## TaNiB in P21/m
r²SCAN results
mean Bader charge on tantalum atoms: 1.49 e
mean Bader charge on nickel atoms: -0.36 e
mean Bader charge on boron atoms: -1.12 e

## Rh2O3(II)-type indium oxide, +2.4% [001]/[010] shear strain
PET-OMAD-S (machine-learned potential) results
total energy per atom referenced to zero strain: 1.284 meV atom⁻¹
shear stress τ: 1.396 GPa

## Na3SnSb3 in Cm, No. 8
RPBE results
remark: +0.61 eV on another face
adsorption energy of atomic hydrogen at the GGA-RPBE level: -0.13 eV

## MgGa5Al in P4/mmm, No. 123
r²SCAN results
incompressibility: 61 GPa

## YMgInGe2 in P3m1, No. 156
r²SCAN results
C11: 133 GPa
C12: 38.5 GPa
C13: 34.9 GPa
C33: 115 GPa
C44: 47.9 GPa
C14: 4.3 GPa

## ScCu2As2 in P-3m1
r²SCAN results
volume: 17.1 Å³/atom

## FePd3 in I4/mmm
r²SCAN results
formation enthalpy: -0.15 eV/atom
experiment: FePd3 (Pm-3m): formation enthalpy -63.99 kJ/mol (high-temperature direct synthesis calorimetry)

## Rb2KTiCl6 in Immm, No. 71
r2SCAN+U+rVV10 results
nearest-neighbour Ti–Cl distance: 2.41 Å
nearest-neighbour K–Cl distance: 2.89 Å
nearest-neighbour Rb–Cl distance: 3.71 Å

## K3Bi3HfSe8 in R-3m, No. 166
r2SCAN+rVV10 results
isochoric specific heat capacity (298 K): 0.234 kJ/(kg K)

## FeGeOTe in Pbcm, No. 57
r2SCAN+rVV10 results
formation enthalpy: -0.50 eV/atom

## CsTlRuO4 in I-4, No. 82
r2SCAN+rVV10 results
mh* (ab plane): 8.6 mₑ
hole effective mass along the c axis: 37 mₑ

## CaTaIr2Al in I-4m2
r²SCAN results
density of states at the Fermi level: 0.69 per eV per atom

## Mg2SnSiAs4 in I-4, No. 82, v_As
r2SCAN+rVV10 with HSE06 band edges results
(1+/0) donor level above the valence band: 0.79 eV
(1+/0) donor level below the conduction band: 1.10 eV
(0/1−) acceptor level above the valence band: 1.04 eV
(0/1−) acceptor level below the conduction band: 0.85 eV

## vaterite-type lutetium borate in C2/c, No. 15
an estimate of Ce³⁺'s light (r2SCAN+U ΔSCF and a learned potential's force constants, scaled to measurement) results
estimated Ce³⁺ 5d→4f emission energy: 3.16 eV

## Mg2Pt3Au3 in Pmmm, No. 47
r²SCAN results
C44: 88.7 GPa
C55: 83.9 GPa
C66: 74.0 GPa

## MnVI6 in C2/m, No. 12
r2SCAN+U+rVV10 results
Mn 3d projected DOS at the Fermi level (states/eV per Mn atom): 0.31
V 3d projected DOS at the Fermi level (states/eV per V atom): 0.38
I 5p projected DOS at the Fermi level (states/eV per I atom): 0.85

## BaLa2Sc2O7 in P42/mnm, at 600 K
r²SCAN results
phonon thermal conductivity: 2.1 W/(m·K)
isotopically pure κph: 2.1 W/(m·K)
lattice thermal conductivity at a crystallite size of 100 nm: 1.8 W/(m·K)
lattice thermal diffusivity (D_lat): 0.78 mm²/s
isochoric heat capacity Cv: 2.70 MJ/(m³ K)
heat-capacity-weighted anharmonic linewidth-to-frequency ratio in percent: 7.0

## Ba2TiSeS3 in Immm, No. 71
r2SCAN+rVV10 results
remark: has imaginary modes; without LO-TO splitting
highest Γ-point phonon frequency: 301 1/cm

## Cu6TaNbTe8 in P-4m2, No. 115, at a temperature of 300 K
r2SCAN+rVV10 results
percentage ratio of third-order to harmonic forces under classical thermal sampling: 19
100 × τ_4ph⁻¹/τ_total⁻¹ for heat-carrying modes: 8
coherences' conductivity κC as a percentage of total lattice thermal conductivity: 1

## Al0.9375Ga0.0625Sb–In0.75Ga0.25As0.875Sb0.125 heterointerface grown on AlSb(001)
HSE06+SOC results
remark: a layer has next to no gap
band offset CBM(In0.75Ga0.25As0.875Sb0.125) − CBM(Al0.9375Ga0.0625Sb): -1.43 eV
band offset VBM(Al0.9375Ga0.0625Sb) − VBM(In0.75Ga0.25As0.875Sb0.125): -0.0347 eV
theoretical energy gap of Al0.9375Ga0.0625Sb: 1.50 eV
theoretical energy gap of In0.75Ga0.25As0.875Sb0.125: 0.0281 eV

## crystalline Zr3Mo gate electrode on a-HfO2, interfacial oxygen 2 nm⁻²
r²SCAN results
remark: a learned potential made the glass; this method failed its lab check
effective gate work function φm,eff: 3.522 eV

## Ta2VRu in Fm-3m, No. 225
r²SCAN results
C11: 402 GPa
C12: 147 GPa
C44: 85.2 GPa

## Zr (0001) [P63/mmc]/PbF2 (111) [Fm-3m] stack
r2SCAN+rVV10 results
remark: this method failed a lab check: work of separation
work of separation: 2.33 J m⁻²

## Zn8TeSe7 in F-43m, interstitial Te
HSE results
(2+/1+) double donor level above the valence band: 0.39 eV
(2+/1+) double donor level below the conduction band: 1.69 eV